Calculated properties

Within DFT (r2SCAN), CrMo2Ta (P4mm, #99) is found to have a real part of the dielectric function at 633 nm of 2.6 and an imaginary permittivity ε″ at 633 nm of 29.

Bi4As2S3 (P-3m1, #164) was studied in r2SCAN with spin–orbit coupling (remark: The undoped crystal's own electrons and holes change the coefficient by 10 μV/K or more up to 10¹⁹ per cm³ at 300 K, up to 10²⁰ at 600 K and up to 10²⁰ at 900 K, and the second set's often at heavier doping and lower temperature too. Those values hang on the gap, and on giving electrons and holes the same relaxation time. r2SCAN usually makes a gap too narrow. HSE06 gives these bands a gap of 0.10 eV), where its a-axis Seebeck coefficient αa (undoped, T = 300 K) equals 44 uV/K, its Sc (undoped, 300 K) equals 186 uV/K, its Sc (undoped, 600 K) equals 420 uV/K and its Sc (undoped, 900 K) equals 345 uV/K.

Within r2SCAN+rVV10, BiBa4S2 (Cmcm, #63) is found to have a volume scaling exponent of the magnetic moment of 0.06 and a B of 32.4 GPa.

Within DFT (r2SCAN), Rh2CoSe4 (C2/m, #12) is found to have a maximum local moment m_max of 2.19 μ_B, a μ_0M_s of 0.00 T, a modulus of the electron spin polarization P(EF) of 0.00 % and an energy of the lowest non-ferromagnetic order relative to the ferromagnetic state of -84 meV per magnetic atom.

Within DFT (r2SCAN), Sc2RuPt (P4/mmm) is found to have a density of states at the Fermi energy of 0.27 per eV per atom.

Mg2Pb3S3Se2 (R-3m) was studied in DFT (PBEsol), where its conduction-band effective mass equals 0.27 m_e.

PtGe2 (Fm-3m, #225) (spin-orbit: if heavy) was studied in the Boltzmann equation for a metal (on r2SCAN's electron-phonon coupling, with PBEsol's spin-orbit correction), where its phonon-limited electrical resistivity at room temperature (r2SCAN, including any spin-orbit correction) equals 23.17 μΩ·cm, its lowest principal value of ρe-ph at room temperature from r2SCAN with any correction for spin-orbit interaction equals 23.17 μΩ·cm, its resistivity anisotropy ρ_max/ρ_min (r2SCAN, with any spin-orbit correction) equals 1.00, its electron MFP at room temperature (r²SCAN, incl. SOC correction if any) equals 6.4 nm, its Drude relaxation time at room temperature equals 6.76 fs and its 300 K resistivity of 8-nm-wide square nanowires from r2SCAN, corrected for spin-orbit interaction where applicable equals 34.6 μΩ·cm.

orthorhombic AlSmO3 was studied in DFT (r2SCAN), where its elastic stiffness constant C44 equals 151 GPa, its elastic stiffness constant C55 equals 103 GPa and its elastic stiffness constant C66 equals 151 GPa.

Within r2SCAN+rVV10, PtLiRbBr6 (P312, #149) is found to have a rubidium electric field gradient (Vzz) of -3.47 ×10²¹ V/m², an asymmetry parameter η of the Rb EFG tensor of 0.00, an abs(CQ) for Rb of 11.2 MHz, a max. NQR freq. (Rb) of 5.60 MHz, a lithium electric field gradient (Vzz) of 0.023 ×10²¹ V/m² and an asymmetry parameter η of the Li EFG tensor of 0.00.

Within r2SCAN+rVV10, SrPtSb (P-6m2) is found to have a 5d-projected electron count per Pt site in the occupied bands of 9.3, an occupied Pt 5d band center relative to the Fermi level of -2.91 eV, a 5s-projected electron count per Sb site in the occupied bands of 1.7, an occupied Sb 5s band center relative to the Fermi level of -9.60 eV, a 5p-projected electron count per Sb site in the occupied bands of 4.0 and an occupied Sb 5p band center relative to the Fermi level of -2.80 eV.

a Rh3Te2 contact to 6H-SiC(0001) was studied in r2SCAN with HSE06 band edges (remark: this method failed its lab check), where its Schottky barrier Φn equals 1.37 eV and its Schottky barrier Φp equals 1.54 eV.

In3Rh4Hf (I4/mmm, #139) was studied in DFT (r2SCAN) (remark: metallic, and in good metals electrons carry most of the heat), where its ratio of bulk to shear moduli (K/G) equals 2.42, its longitudinal wave velocity equals 4.86 km s⁻¹, its transverse acoustic velocity equals 2.51 km s⁻¹, its mean sound velocity vm equals 2.81 km s⁻¹, its Debye temperature equals 328 K and its minimal lattice thermal conductivity (k_min) equals 0.85 W m⁻¹ K⁻¹.

Mo9O25 (Pc, #7) was studied in r2SCAN+U, where its energy separation to the next valence band of the same spin equals 0.00 eV.

Within DFT (r2SCAN), AlCaSiO4F (C2/c, #15) (at 600 K) is found to have a lattice thermal conductivity κL of 4.1 W m⁻¹ K⁻¹, an isotopically pure lattice thermal conductivity of 4.1 W m⁻¹ K⁻¹, a lattice thermal conductivity of a polycrystal with 100 nm grains of 3.6 W m⁻¹ K⁻¹, a phononic thermal diffusivity of 1.2 mm²/s, a CV of 3.41 MJ/(m³ K) and a heat-capacity-weighted anharmonic phonon linewidth as a percentage of frequency of 3.8.

Within DFT (r2SCAN), MoGdO4Br (P-1, #2) is found to have a mass per unit volume of 5.21 g/cc, an E_hull (compound itself excluded from the hull) of -23 meV per atom and a cohesive energy Ec of 5.81 eV per atom.

Within r2SCAN with HSE06 band edges, the V_Sr defect in CaSrO2 (I4_1/amd, #141) is found to have a 300 K emission peak width (FWHM) for capture of a CBM electron by the -1 charge state of 0.55 eV.

When Al3Zr (tetragonal, I4/mmm) is measured, the Young's modulus is 196 GPa. When Al3Zr (I4/mmm) is measured, the Poisson's ratio is 0.19 (single crystal) and the density is 4.098 g/cm³ (X-ray density). cubic Al3Zr was studied in DFT (r2SCAN), where its modulus of rigidity (G) equals 73.3 GPa, its tensile modulus equals 180 GPa, its ν equals 0.23, its mass per unit volume equals 4.19 g/cc, its B equals 111 GPa and its Ranganathan–Ostoja-Starzewski anisotropy index equals 0.05.

R-3m KErS2(0001) on Pmn21 Ag3PS4(100) was studied in r2SCAN+rVV10, where its work of separation equals 0.796 J/m^2, its closest atomic contact across the interface equals 2.52 Å and its interfacial dipole energy equals -3.18 eV.

Within DFT (r2SCAN), Zn4Pd2Mg3 (C2/m, #12) is found to have an average volume per atom of 16 Å3/atom.

Au2MgF8 (P2_1/c, #14) (at 300 K) was studied in DFT (r2SCAN), where its lattice thermal conductivity along the a axis equals 2.4 W m⁻¹ K⁻¹, its lattice thermal conductivity along [010] equals 0.88 W m⁻¹ K⁻¹ and its c-axis lattice thermal conductivity equals 1.8 W m⁻¹ K⁻¹.

Within r2SCAN with spin–orbit coupling, mobile electrons in TaInO3 (C2/m, #12) is found to have a Seebeck coefficient at 600 K and a carrier concentration of 1e+18 cm⁻³ of -601 uV/K, a Seebeck coefficient at 600 K and a carrier concentration of 1e+19 cm⁻³ of -404 uV/K, a Seebeck coefficient at 600 K and a carrier concentration of 1e+20 cm⁻³ of -218 uV/K and a Seebeck coefficient at 600 K and a carrier concentration of 1e+21 cm⁻³ of -83 uV/K.

Within r2SCAN+rVV10 shifted to the HSE06 gap, C26H26N2S4 (P1, #1) is found to have a long-wavelength limit of the optical refractive index n∞ of 1.84, a high-frequency relative permittivity of 3.40, an index of refraction n for 589 nm light of 1.96, a zero-frequency electronic birefringence Δn(0) of 0.195, an optical anisotropy Δn (589 nm) of 0.313 and a threshold energy for direct absorption of 1 per micrometer of 2.14 eV.

ZnIr2Mo (P4/mmm, #123) was studied in DFT (r2SCAN), where its 4d-projected electron count per Mo site in the occupied bands equals 5.1, its occupied Mo 4d band center relative to the Fermi level equals -3.12 eV, its 5d-projected electron count per Ir site in the occupied bands equals 8.1, its occupied Ir 5d band center relative to the Fermi level equals -3.06 eV, its 3d-projected electron count per Zn site in the occupied bands equals 10 and its occupied Zn 3d band center relative to the Fermi level equals -7.19 eV.

TcLiRbCl6 (P-31c, #163) was studied in r2SCAN+rVV10, where its 4p-projected electron count per Rb site in the occupied bands equals 6.0, its Rb 4p-band center vs. VBM (occupied states) equals -9.07 eV, its 4d-projected electron count per Tc site in the occupied bands equals 5.1, its Tc 4d-band center vs. VBM (occupied states) equals -2.78 eV, its 3p-projected electron count per Cl site in the occupied bands equals 5.5 and its Cl 3p-band center vs. VBM (occupied states) equals -2.02 eV.